At the DFT-r2SCAN level, rhombohedral Y8As3Se5 (space group R-3m) shows a mean Bader charge (Y) of 1.75 e, a mean Bader charge (As) of -2.03 e and a mean Bader charge (Se) of -1.58 e.

At the HSE06 with spin–orbit coupling level, CdZnTe2 (space group R3m) shows a undoped conductivity over relaxation time (a, 900 K) of 0.00069 ×10¹⁸ per Ω m s and a undoped conductivity over relaxation time (c, 900 K) of 0.00051 ×10¹⁸ per Ω m s.

According to DFT-HSE06, triclinic C13H11CuN3O5S (space group P1) has a sizes of the largest moments within atomic spheres (Cu) of 0.73 μB.

At the TM level, orthorhombic VWO4 (space group Pmn21) shows a density of states within about 0.4 eV of the Fermi level of 0.419 states/eV per atom, a spin polarisation near the Fermi level of 38.21 % and a largest spin moment on one atom of 1.420 μB.

At the r2SCAN+rVV10 shifted to the HSE06 gap level, tetragonal Tl2MgSnS4 (space group I-42m) shows a refractive index at long wavelengths of 2.64, an electronic permittivity of 6.95, a refractive index at 589 nm of 2.88, a birefringence at long wavelengths of 0.111, a birefringence at 589 nm of 0.102 and an onset of direct absorption at 1 per μm of 2.69 eV.

At the r2SCAN+rVV10 level, rhombohedral La8Ge3AsTe4 (space group R-3m) shows a shear modulus of 35.6 GPa, a Young's modulus of 89.2 GPa, a Poisson ratio of 0.25, a density of 6.16 g/cm³, a hydrostatic bulk modulus of 60.1 GPa and a universal anisotropy index of 1.3.

At the HSE06+D3 level, tetragonal ordered CdTe0.5Se0.5 (space group P-4m2) shows a theoretical band gap of 1.42 eV.

At the DFT-r2SCAN level, tetragonal NdMnN2 (space group I-42d) shows a formation energy of -0.91 eV/atom.

At the DFT-r2SCAN level, ZrTi3Ru2 (space group P4/mmm) shows a colour CIELAB (L*) of 80, a colour CIELAB (a*) of 3, a colour CIELAB (b*) of 0.00 and a colour CIELAB (C*) of 3.

According to DFT-r2SCAN, tetragonal ordered Sn0.25Ge0.25Si0.5 (space group I-42d) (remark: without LO-TO splitting) has a highest zone-center phonon of 394 cm-1.

At the DFT-r2SCAN level, orthorhombic SrLaPt2In4 (space group Amm2) shows a quadrupole coupling size (La) of 70.1 MHz and a highest NQR line (La) of 14.6 MHz.

According to DFT-HSE06, Hg_B in tetragonal CuBS2 (space group I-42d) (1 in every 10 substituted) (remark: doubtful: it includes the strain energy of another functional's geometry) has a substitution energy of 2.63 eV.

At the r2SCAN+rVV10 level, palmierite-type Ba3V2O8 shows a volume of 15.7 Å³/atom. Experimentally, Ba3V2O8 (R-3m) has a volume of 15.70 Å³/atom (diffraction).

According to DFT-r2SCAN, cubic MgSc3O (space group Pm-3m) (under +4.5% shear between [110] and [001]) has a theoretical band gap of 0.00 eV.

According to DFT-HSE06, the Hf_Ga–Ti_Ga complex in β-Ga2O3 (space group C2/m) (remark: shallow levels aren't counted) has a highest stable charge of 2 e and a lowest stable charge of 1 e.

At the DFT-r2SCAN level, Cu2CdGeTeS3 (space group Cm) shows a density of 5.11 g/cm³, an energy above competing phases of 41 meV/atom and a cohesive energy of 3.39 eV/atom.

According to revPBE, rock salt SmS (4f in valence) has an elastic constant C44 of 28.6 GPa and an elastic constant C66 of 28.6 GPa. When SmS (Fm-3m) is measured, the C44 is 25 GPa (cubic).

At the DFT-r2SCAN level, monoclinic CaGd2B10O19 (space group C2) shows a quadrupole coupling size (Gd) of 465 MHz and a highest NQR line (Gd) of 239 MHz.

According to DFT-r2SCAN, orthorhombic V6WMo5 (space group Immm) has a resistivity times mean free path along worst axis of 7.65 ×10⁻¹⁶ Ω m².

At the PET-OMat-S (machine-learned potential) level, hexagonal Ta2Ru2VN5 (space group P-6m2) shows a lowest optical phonon at the zone centre (negative if imaginary) of -165.6 cm⁻¹.

According to PET-OMAD-S (machine-learned potential), a neutral Ru vacancy (14-fold site) in Hf3TaRu4 (space group P4/mmm) (32-atom cell, from the pure elements) has a formation energy of 2.56 eV.

According to r2SCAN+rVV10 with HSE06 band edges, P212121 GeF2(100) on R-3 MgTiO3(01-12), fit 2 has a valence offset (film less substrate) of 1.20 eV and a conduction offset (film less substrate) of 1.08 eV.

According to DFT-HSE06, ScAgSe2 (space group P3m1) (on the lattice of ScAgS2) has a theoretical band gap of 1.73 eV.

At the DFT-HSE06 level, rhombohedral Li2HgMnBr6 (space group R3) shows a theoretical least direct gap of 2.68 eV and a theoretical band gap with spin-orbit coupling of 2.66 eV.